Compound; Space group; measured; Functional; Result
tetragonal Cd1 Cl2 I2 Tl2; No. 139; -; r²SCAN+rVV10; "quadrupole coupling size (I) 326 MHz; highest NQR line (I) 97.9 MHz; field gradient Vzz (Cl) 10.5 ×10²¹ V/m²; field gradient's asymmetry (Cl) 0.18; quadrupole coupling size (Cl) 20.8 MHz; highest NQR line (Cl) 10.4 MHz"
tetragonal Co1 Ge2 La1 Rh1; No. 119; -; DFT-r2SCAN; "quadrupole coupling size (Ge) 39.0 MHz; highest NQR line (Ge) 6.40 MHz"
monoclinic Ba2 Cu2 O6 Sb1; No. 12; -; r²SCAN+U; "quadrupole coupling size (Cu) 37.4 MHz; highest NQR line (Cu) 19.0 MHz; field gradient Vzz (Sb) -2.04 ×10²¹ V/m²; field gradient's asymmetry (Sb) 0.51; quadrupole coupling size (Sb) 26.8 MHz; highest NQR line (Sb) 7.68 MHz"
PaSeSBr; P3m1; -; r²SCAN+rVV10; "quadrupole coupling size (S) 1.53 MHz; highest NQR line (S) 0.765 MHz; field gradient Vzz (Br) 14.2 ×10²¹ V/m²; field gradient's asymmetry (Br) 0.00; quadrupole coupling size (Br) 106 MHz; highest NQR line (Br) 52.9 MHz"
monoclinic Cu2 Pu1 Rb2 Se4; No. 12; -; r²SCAN+rVV10; "quadrupole coupling size (Cu) 5.12 MHz; highest NQR line (Cu) 2.76 MHz"
tetragonal Bi1 Ca2 Sb1 Zr2; No. 99; -; r²SCAN+rVV10; "quadrupole coupling size (Bi) 48.9 MHz; highest NQR line (Bi) 8.14 MHz; field gradient Vzz (Sb) 0.62 ×10²¹ V/m²; field gradient's asymmetry (Sb) 0.00; quadrupole coupling size (Sb) 8.11 MHz; highest NQR line (Sb) 2.43 MHz"
KMnO4; Pnma; quadrupole coupling 1.95 MHz (for Mn, for ⁵⁵Mn, at 153 K, by nuclear magnetic resonance, on a powder); DFT-r2SCAN; "quadrupole coupling size (Mn) 2.69 MHz; highest NQR line (Mn) 0.808 MHz"
tetragonal Ce1 O7 Sr2 Ti2; No. 139; -; r²SCAN+U; "quadrupole coupling size (Ti) 15.9 MHz; highest NQR line (Ti) 3.34 MHz"
trigonal Bi1 Fe1 O6 Sb1; No. 149; -; r²SCAN+U; "quadrupole coupling size (O) 6.27 MHz; highest NQR line (O) 1.77 MHz"
orthorhombic Al3 Ni2 Sr1; No. 63; -; DFT-r2SCAN; "quadrupole coupling size (Ni) 8.32 MHz; highest NQR line (Ni) 4.50 MHz"
Rb2Cu2VTe4; C222; -; r²SCAN+rVV10; "quadrupole coupling size (V) 1.95 MHz; highest NQR line (V) 0.414 MHz; field gradient Vzz (Te) 10.5 ×10²¹ V/m²; field gradient's asymmetry (Te) 0.50"
Li3IBr2; Imm2; -; r²SCAN+rVV10; "quadrupole coupling size (Br) 10.4 MHz; highest NQR line (Br) 5.92 MHz"
cubic As1 Ba1 Ni1; No. 198; -; DFT-r2SCAN; "quadrupole coupling size (Ni) 8.14 MHz; highest NQR line (Ni) 4.07 MHz; field gradient Vzz (As) -0.17 ×10²¹ V/m²; field gradient's asymmetry (As) 0.00; quadrupole coupling size (As) 1.26 MHz; highest NQR line (As) 0.629 MHz"
ScMoMn4; F-43m; -; DFT-r2SCAN; "quadrupole coupling size (Mo) 0.671 MHz; highest NQR line (Mo) 0.201 MHz; field gradient Vzz (Mn) 1.65 ×10²¹ V/m²; field gradient's asymmetry (Mn) 0.83; quadrupole coupling size (Mn) 13.2 MHz; highest NQR line (Mn) 3.58 MHz"
monoclinic Ba2 Pt2 Sb1; No. 15; -; r²SCAN+rVV10; "quadrupole coupling size (Sb) 238 MHz; highest NQR line (Sb) 67.3 MHz"
triclinic CuC2O2N2H10Cl2; No. 2; -; r²SCAN+rVV10; "quadrupole coupling size (O) 14.9 MHz; highest NQR line (O) 3.99 MHz; field gradient Vzz (Cl) 10.8 ×10²¹ V/m²; field gradient's asymmetry (Cl) 0.48; quadrupole coupling size (Cl) 21.3 MHz; highest NQR line (Cl) 11.0 MHz"
hexagonal B1 Ga2 Hf6; No. 189; -; DFT-r2SCAN; "quadrupole coupling size (B) 1.12 MHz; highest NQR line (B) 0.559 MHz"
Na4Al3Si3O12Cl; P-43n; -; DFT-r2SCAN; "quadrupole coupling size (O) 3.63 MHz; highest NQR line (O) 1.07 MHz; field gradient Vzz (Cl) 0.00 ×10²¹ V/m²"
monoclinic Ge1 S2 Te3 Y6; No. 12; -; r²SCAN+rVV10; "quadrupole coupling size (S) 0.135 MHz; highest NQR line (S) 0.068 MHz"
rhombohedral Cr3 Cu2 S8 Sb1; No. 166; -; DFT-r2SCAN; "quadrupole coupling size (Cr) 7.48 MHz; highest NQR line (Cr) 3.75 MHz; field gradient Vzz (Sb) 0.28 ×10²¹ V/m²; field gradient's asymmetry (Sb) 0.00; quadrupole coupling size (Sb) 3.67 MHz; highest NQR line (Sb) 1.10 MHz"
monoclinic N1 Nb1 Ti3; No. 12; -; DFT-r2SCAN; "quadrupole coupling size (N) 0.674 MHz; highest NQR line (N) 0.670 MHz"
orthorhombic Ag2 Rb1 S4 Ta1; No. 40; -; r²SCAN+rVV10; "quadrupole coupling size (Ta) 316 MHz; highest NQR line (Ta) 67.2 MHz"
monoclinic Cl5 K1 Sn1 Sr1; No. 15; -; r²SCAN+rVV10; "quadrupole coupling size (Sr) 37.6 MHz; highest NQR line (Sr) 5.88 MHz; field gradient Vzz (Sn) -9.86 ×10²¹ V/m²; field gradient's asymmetry (Sn) 0.36"
Y4Ru2Pd; R-3m; -; DFT-r2SCAN; "quadrupole coupling size (Pd) 5.11 MHz; highest NQR line (Pd) 1.53 MHz"
AsSAt; P21/c; -; r²SCAN+rVV10; "quadrupole coupling size (S) 27.7 MHz; highest NQR line (S) 14.9 MHz; field gradient Vzz (At) 170 ×10²¹ V/m²; field gradient's asymmetry (At) 0.14"
tetragonal Nb1 Ti1 Zn6; No. 123; -; DFT-r2SCAN; "quadrupole coupling size (Nb) 4.66 MHz; highest NQR line (Nb) 0.777 MHz"
orthorhombic Al2 Cu5 Ga1 Zn1; No. 36; -; DFT-r2SCAN; "quadrupole coupling size (Ga) 32.5 MHz; highest NQR line (Ga) 16.3 MHz"
cubic Cu3 F12 Hg1 Rb4; No. 229; -; r²SCAN+U; "quadrupole coupling size (Cu) 168 MHz; highest NQR line (Cu) 83.8 MHz"
tetragonal ordered SrAg2Sb0.5As1.5; No. 115; -; DFT-r2SCAN; "quadrupole coupling size (Sb) 355 MHz; highest NQR line (Sb) 107 MHz"
La2Ir3ZnP4; P-4m2; -; DFT-r2SCAN; "quadrupole coupling size (Zn) 3.37 MHz; highest NQR line (Zn) 1.01 MHz"
trigonal silver fulminate (AgCNO); R-3; -; DFT-r2SCAN; "quadrupole coupling size (O) 14.2 MHz; highest NQR line (O) 4.24 MHz; field gradient Vzz (N) 2.49 ×10²¹ V/m²; field gradient's asymmetry (N) 0.78; quadrupole coupling size (N) 1.23 MHz; highest NQR line (N) 1.16 MHz"
VMnFe4Si2; R-3m; -; DFT-r2SCAN; "quadrupole coupling size (Mn) 5.83 MHz; highest NQR line (Mn) 1.75 MHz; field gradient Vzz (Si) 0.38 ×10²¹ V/m²; field gradient's asymmetry (Si) 0.00"